Compound & Symmetry & System & Functional & Remark & Result & expt. \\
\hline
In2Ag2SiSe6 & Cc, #9 & mobile electrons & HSE06 with spin–orbit coupling & - & absolute Seebeck coefficient S(T = 300 K) at doping level N = 1e+18 cm⁻³ -272 μV/K; absolute Seebeck coefficient S(T = 300 K) at doping level N = 1e+19 cm⁻³ -106 μV/K; absolute Seebeck coefficient S(T = 300 K) at doping level N = 1e+20 cm⁻³ -30 μV/K & - \\
monoclinic HfO2 & - & nearest-neighbor Ba_Hf–La_Hf pair & r2SCAN & - & binding energy Eb (positive = bound) for (Ba_Hf-La_Hf) (q = -3) formed from Ba_Hf (q = -2) + La_Hf (q = -1) -0.08 eV & - \\
SbTe3 & C2/m, #12 & - & r2SCAN+rVV10 & - & density ρ 6.22 g cm⁻³; energy relative to competing phases 24 meV/atom; E_coh 2.63 eV per atom; D(EF) 0.27 per eV per atom & - \\
K4GeO4 & P-1, #2 & mobile electrons & r2SCAN with spin–orbit coupling & - & absolute Seebeck coefficient S(T = 600 K) at doping level N = 1e+18 cm⁻³ -485 μV/K; absolute Seebeck coefficient S(T = 600 K) at doping level N = 1e+19 cm⁻³ -289 μV/K; absolute Seebeck coefficient S(T = 600 K) at doping level N = 1e+20 cm⁻³ -118 μV/K & - \\
strontium nickel boride SrNi2B2 & Cmcm, #63 & - & r2SCAN & - & principal EFG component Vzz at the Sr site -14.9 ×10²¹ V/m²; ηQ(Sr) 0.12; magnitude of CQ(Sr) 110 MHz; maximum strontium nuclear quadrupole resonance (NQR) frequency 18.3 MHz; principal EFG component Vzz at the Ni site 3.79 ×10²¹ V/m²; ηQ(Ni) 0.67 & - \\
Mg2Ge0.371Si0.629 & Fm-3m & random alloy & HSE06 & - & calculated energy band gap 0.54 eV & - \\
HfAsS & Immm, #71 & - & HSE06 & - & calculated band gap including spin-orbit coupling 0.00 eV & - \\
C14H8O2 & P21/c & - & r2SCAN+rVV10 shifted to the HSE06 gap & - & direct absorption onset at α = 1 μm⁻¹ 2.94 eV; calculated onset energy in excess of the band gap Eg 0.24 eV; direct absorption onset at α = 10 μm⁻¹ 2.99 eV; α_dir(589 nm) 0.00 per μm; maximum theoretical PV efficiency for a 0.5-micrometer-thick absorber (direct absorption only) 4.7 % & - \\
Cs2KBr3 & P-3m1 & - & r2SCAN+rVV10 shifted to the HSE06 gap & - & direct absorption onset at α = 1 μm⁻¹ 5.56 eV; calculated onset energy in excess of the band gap Eg 0.03 eV; direct absorption onset at α = 10 μm⁻¹ 6.21 eV; α_dir(589 nm) 0.00 per μm; maximum theoretical PV efficiency for a 0.5-micrometer-thick absorber (direct absorption only) 0.0 % & - \\
ZrNaPO5 & C2/c, #15 & - & GAM & - & cell volume per atom 13.3 Å^3/atom & - \\
rhombohedral LaGaO3 & R-3c & +3.6% biaxial strain in the (0001) plane & PBEsol & - & cell volume per atom 12.3 Å^3/atom & unstrained LaGaO3 (R-3c): volume 11.91 Å³/atom (diffraction) \\
SrZn2Sb2 & P-3m1 & - & r2SCAN with spin–orbit coupling & The undoped crystal's own electrons and holes change the coefficient by 10 μV/K or more up to 10²⁰ per cm³ at 300 K, up to 10²⁰ at 600 K and up to 10²⁰ at 900 K, and the second set's often at heavier doping and lower temperature too. Those values, of which some even have their sign reversed, hang on the overlap, and on giving electrons and holes the same relaxation time. r2SCAN can close a real gap. HSE06 gives these bands a gap of 0.13 eV & S (undoped, τ ∝ 1/DOS, 300 K) -66 μV/K; S (undoped, τ ∝ 1/DOS, 600 K) -84 μV/K; S (undoped, τ ∝ 1/DOS, 900 K) -76 μV/K & - \\
La-Rh-Sn compound La4RhSn2 & P2_1/m, #11 & - & r2SCAN & - & DOS(EF) 0.43 per eV per atom & - \\
La-Zn-In compound LaZnIn2 & P4/mmm, #123 & - & PBEsol & - & stiffness matrix element C13 40.20 GPa; stiffness matrix element C33 105.9 GPa; stiffness matrix element C44 44.36 GPa; Drude plasma energy ħω_p averaged over directions 4.482 eV; unscreened plasma energy in the basal plane 4.595 eV; Drude plasma frequency for light polarized along c 4.248 eV & - \\
Rh2SrB2N & I4/mmm, #139 & under 2.5 GPa pressure & SevenNet-l3i5 (machine-learned potential) & without LO-TO splitting & ω_max(Γ) 1102 1/cm & - \\
Ba12Pd6Au & Im-3 & - & r2SCAN & - & shear modulus of elasticity 8.2 GPa; Young's modulus (Y) 21.0 GPa; Poisson coefficient 0.28; density ρ 5.53 g cm⁻³; bulk modulus −V(∂P/∂V) 15.8 GPa; AU 0.43 & - \\